Calculated properties

Within PET-OMAD-S (machine-learned potential), cubic NiSi₂ (nickel disilicide) (space group Fm3̄m) is found to have a shear modulus (Hill average) of 49.16 GPa, a Young's modulus (Hill average) of 133.4 GPa, an elastic constant C11 of 215.5 GPa, an elastic constant C12 of 125.3 GPa and an elastic constant C44 of 52.08 GPa.

Within LDA, rock-salt barium sulfide (pressure: 1 GPa) is found to have a shear modulus (Hill average) of 28.31 GPa, a Young's modulus (Hill average) of 72.59 GPa, an elastic constant C11 of 127.9 GPa, an elastic constant C12 of 19.33 GPa and an elastic constant C44 of 17.73 GPa.

Within PET-OMAD-S (machine-learned potential), B1 lithium chloride is found to have a shear modulus (Hill average) of 23.37 GPa, a Young's modulus (Hill average) of 57.05 GPa, an elastic constant C11 of 62.24 GPa, an elastic constant C12 of 19.95 GPa, an elastic constant C44 of 24.98 GPa and a Poisson's ratio (Hill average) of 0.221. Experiment gives LiCl (Fm-3m) a shear modulus of 19.23 GPa (rock salt, 295 K, Hill average of single-crystal constants, ultrasonic pulse), a Young's modulus of 47.97 GPa (NaCl structure, polycrystal, 298 K, Voigt-Reuss-Hill average of single-crystal constants, from single-crystal elastic constants), a C11 of 49.27 GPa (single crystal, 300 K), a C12 of 22.8 GPa (rock-salt, single crystal, 298 K), a C44 of 24.95 GPa (B1, single crystal, 298 K, adiabatic) and a Poisson's ratio of 0.217 (rock salt, 300 K, Hill average of single-crystal constants, ultrasonic pulse).

tetragonal ZnBa₂N₂ (space group I4/mmm) was studied in GGA-PBEsol, where its shear modulus (Hill average) equals 25.23 GPa, its Young's modulus (Hill average) equals 66.36 GPa, its elastic constant C11 equals 93.33 GPa, its elastic constant C12 equals 33.31 GPa and its elastic constant C13 equals 40.18 GPa.

Within GGA-PBE, LiF (space group Fm-3m) (at 15 GPa) is found to have a shear modulus (Hill average) of 76.12 GPa, a Young's modulus (Hill average) of 189.9 GPa, an elastic constant C11 of 230.4 GPa, an elastic constant C12 of 72.64 GPa and an elastic constant C44 of 74.32 GPa. Experimentally, LiF (Fm-3m) at ambient pressure has a shear modulus of 45 GPa, a Young's modulus of 91 GPa, a C11 of 114 GPa (single crystal, 298 K, adiabatic) and a C44 of 63.5 GPa (293 K). Experimentally, LiF (NaCl structure, Fm-3m) at ambient pressure has a C12 of 47.6 GPa (single crystal, 298 K, adiabatic, ultrasonic).

Within GGA-PBEsol, Sc4NiPd3Sb4 (space group P-43m) is found to have a shear modulus (Hill average) of 55.68 GPa, a Young's modulus (Hill average) of 143.3 GPa, a highest zone-centre vibration of the computed cell of 245.7 cm⁻¹, an energy of mixing from ScNiSb and ScPdSb in the F-43m structure of 6.183 meV/atom, a Poisson's ratio (Hill average) of 0.287 and a longitudinal speed of sound in a polycrystal of 5.101 km/s.

Within PET-MAD-S 1.6 (machine-learned potential), face-centered cubic hafnium is found to have a shear modulus (Hill average) of 27.69 GPa, a Young's modulus (Hill average) of 74.10 GPa, an elastic constant C11 of 85.88 GPa, an elastic constant C12 of 71.42 GPa, an elastic constant C44 of 61.86 GPa and a Poisson's ratio (Hill average) of 0.338. When Hf (P63/mmc) is measured, the shear modulus is 54.7 GPa (298 K, ultrasonic interferometry). When Hf (hcp, P63/mmc) is measured, the Poisson's ratio is 0.26 (298 K). When Hf (hexagonal, P63/mmc) is measured, the Young's modulus is 138 GPa (298 K).

Within GGA-PBEsol, cubic lithium antimonide is found to have a shear modulus (Hill average) of 27.64 GPa, a Young's modulus (Hill average) of 65.10 GPa, an elastic constant C11 of 48.38 GPa, an elastic constant C12 of 26.32 GPa and an elastic constant C44 of 50.19 GPa.

Within PET-OMAD-S (machine-learned potential), ZnO (space group F-43m) is found to have a shear modulus (Hill average) of 38.53 GPa, a Young's modulus (Hill average) of 106.1 GPa, an elastic constant C11 of 169.4 GPa, an elastic constant C12 of 129.8 GPa, an elastic constant C44 of 59.95 GPa and a Poisson's ratio (Hill average) of 0.376. Experimentally, ZnO (P63mc) has a Young's modulus of 123.6 GPa (single crystal, 298 K) and a Poisson's ratio of 0.345 (isotropic average of measured elastic constants). Experimentally, ZnO (hexagonal, P63mc) has a shear modulus of 45 GPa (293 K, polycrystal average from single-crystal data).

InGaSeTe (space group Cm) was studied in MACE-MPA-0 (machine-learned potential), where its shear modulus (Hill average) equals 19.28 GPa, its Young's modulus (Hill average) equals 50.42 GPa, its Poisson's ratio (Hill average) equals 0.307, its longitudinal speed of sound in a polycrystal equals 3.348 km/s, its transverse speed of sound in a polycrystal equals 1.766 km/s and its elastic Debye temperature equals 197.8 K.

SnGeSi4 (space group Pmma) (2 + 2 superlattice) was studied in PET-OMat-S (machine-learned potential), where its shear modulus (Hill average) equals 45.45 GPa, its Young's modulus (Hill average) equals 112.2 GPa, its Poisson's ratio (Hill average) equals 0.234, its Vickers hardness (empirical estimate) equals 6.863 GPa, its longitudinal speed of sound in a polycrystal equals 6.010 km/s and its transverse speed of sound in a polycrystal equals 3.540 km/s.

Within PET-OMAD-S (machine-learned potential), thortveitite (scandium disilicate) is found to have a shear modulus (Hill average) of 69.76 GPa, a Young's modulus (Hill average) of 183.3 GPa, a Poisson's ratio (Hill average) of 0.314, a longitudinal speed of sound in a polycrystal of 8.705 km/s, a transverse speed of sound in a polycrystal of 4.534 km/s and an elastic Debye temperature of 669.5 K. Experimentally, it has a Young's modulus of 229 GPa (beta (type C), ceramic, 300 K, nanoindentation).

Within GGA-PBEsol, cubic ordered K₀.₂₅Na₀.₇₅F (space group Pm3̄m) is found to have a shear modulus (Hill average) of 25.26 GPa, a Young's modulus (Hill average) of 63.27 GPa, a highest zone-centre vibration of the computed cell of 351.7 cm⁻¹, a Poisson's ratio (Hill average) of 0.252, a longitudinal speed of sound in a polycrystal of 5.375 km/s and a transverse speed of sound in a polycrystal of 3.094 km/s.

orthorhombic ordered Hf₀.₆Zr₀.₄N (space group Immm) was studied in PET-MAD-S 1.6 (machine-learned potential), where its shear modulus (Hill average) equals 129.8 GPa, its Young's modulus (Hill average) equals 325.3 GPa and its Poisson's ratio (Hill average) equals 0.253.

Within GGA-PBEsol, α-GeTe (space group R3m) (+0.75% biaxial strain in the (0001) plane) is found to have a shear modulus (Hill average) of 31.16 GPa, a Young's modulus (Hill average) of 75.18 GPa, an elastic constant C11 of 102.8 GPa, an elastic constant C12 of 17.13 GPa and an elastic constant C13 of 24.95 GPa. In the lab, unstrained GeTe (R3m) shows a shear modulus of 23.4 GPa (ultrasonic pulse-echo time of flight). In the lab, unstrained GeTe (rhombohedral, R3m) shows a Young's modulus of 58.5 GPa (ceramic, 300 K, derived from ultrasonic sound velocities).

Within CHGNet 0.3.0 (machine-learned potential), Ba2BiSbO6 (space group P4/mmm) is found to have a shear modulus (Hill average) of 35.26 GPa, a Young's modulus (Hill average) of 96.87 GPa, an elastic constant C11 of 224.5 GPa, an elastic constant C12 of 88.93 GPa, an elastic constant C13 of 82.07 GPa and an elastic constant C33 of 197.2 GPa.

rock-salt lanthanum phosphide (pressure: 8 GPa) was studied in PET-OMAD-S (machine-learned potential), where its shear modulus (Hill average) equals 20.56 GPa, its Young's modulus (Hill average) equals 57.46 GPa, its elastic constant C11 equals 227.5 GPa, its elastic constant C12 equals 26.50 GPa, its elastic constant C44 equals 0.41 GPa and its Poisson's ratio (Hill average) equals 0.398.

Within GGA-PBEsol, tetragonal B₂NAs (space group P4̄m2) (+1% (100) biaxial strain) is found to have a shear modulus (Hill average) of 167.7 GPa, a Young's modulus (Hill average) of 390.0 GPa, an energy relative to the unstrained cell of 2.922 meV/atom, a mean in-plane stress, positive in tension of 5.035 GPa, a Poisson's ratio (Hill average) of 0.163 and a longitudinal speed of sound in a polycrystal of 9.344 km/s.

Within PET-OMat-S (machine-learned potential), tetragonal AlCoPtTi (space group P4mm) is found to have a shear modulus (Hill average) of 47.57 GPa, a Young's modulus (Hill average) of 128.9 GPa, an elastic constant C11 of 176.0 GPa, an elastic constant C12 of 125.2 GPa, an elastic constant C13 of 139.1 GPa and an elastic constant C33 of 180.3 GPa.

Within PET-OMAD-S (machine-learned potential), cubic ordered Mg₀.₇₅Zn₀.₂₅O (space group Pm3̄m) is found to have a shear modulus (Hill average) of 113.5 GPa, a Young's modulus (Hill average) of 279.3 GPa, a highest zone-centre vibration of the computed cell of 520.3 cm⁻¹, an energy of mixing from MgO and ZnO in the Fm-3m structure of -8.013 meV/atom, a Poisson's ratio (Hill average) of 0.231 and a longitudinal speed of sound in a polycrystal of 8.548 km/s.

Within PET-OMAD-S (machine-learned potential), cubic CsI (cesium iodide) (space group Fm3̄m) is found to have a shear modulus (Hill average) of 3.77 GPa, a Young's modulus (Hill average) of 9.95 GPa, an elastic constant C11 of 22.34 GPa, an elastic constant C12 of 2.64 GPa, an elastic constant C44 of 1.72 GPa and a Poisson's ratio (Hill average) of 0.320. As measured, CsI (CsCl type, Pm-3m) has a shear modulus of 7.3 GPa and a Poisson's ratio of 0.255 (286 K, Hill average from single-crystal constants, ultrasonic pulse). As measured, CsI (cubic, Pm-3m) has a Young's modulus of 18 GPa (293 K, polycrystal average from single-crystal data).

Within PET-OMAD-S (machine-learned potential), rhombohedral Ga₃Sr₃SiGe₂H₃ (space group R3) is found to have a shear modulus (Hill average) of 34.63 GPa, a Young's modulus (Hill average) of 84.36 GPa, a highest zone-centre vibration of the computed cell of 1120 cm⁻¹, an energy of mixing from SrGaGeH and SrGaSiH in the P3m1 structure of -0.150 meV/atom, a Poisson's ratio (Hill average) of 0.218 and a longitudinal speed of sound in a polycrystal of 4.435 km/s.

rock-salt yttrium nitride was studied in GGA-PBEsol, where its shear modulus (Hill average) equals 128.4 GPa, its Young's modulus (Hill average) equals 308.1 GPa, its elastic constant C11 equals 347.6 GPa, its elastic constant C12 equals 82.60 GPa, its elastic constant C44 equals 125.7 GPa and its highest zone-centre vibration of the computed cell equals 443.4 cm⁻¹.

hexagonal NiSe (nickel selenide) (space group P6₃/mmc) (in the unit cell of NiS) was studied in PET-OMat-S (machine-learned potential), where its shear modulus (Hill average) equals 23.59 GPa, its Young's modulus (Hill average) equals 68.41 GPa, its elastic constant C11 equals 252.1 GPa, its elastic constant C12 equals 227.1 GPa, its elastic constant C13 equals 215.3 GPa and its elastic constant C33 equals 235.0 GPa.